Computed values

pyrite-type NiSe2 (Pa-3) (double counting: fixed, kelvin: 600) was studied in PBEsol+DMFT at 600 K with a fixed double counting, paramagnetic, where its DMFT mass enhancement equals 1.6, its electronic specific heat coefficient γ per formula unit from dynamical mean-field theory equals 9.3 mJ/(mol K²), its largest long-lived local moment of the paramagnet along a single axis from dynamical mean-field theory equals 0.4 μ_B and its largest equal-time local moment ⟨m_z²⟩^(1/2) from dynamical mean-field theory (DMFT) equals 1.10 μ_B. Measurements on NiSe2 (Pa-3) find a Sommerfeld coefficient of 8.49 mJ/(mol K²) (by heat capacity).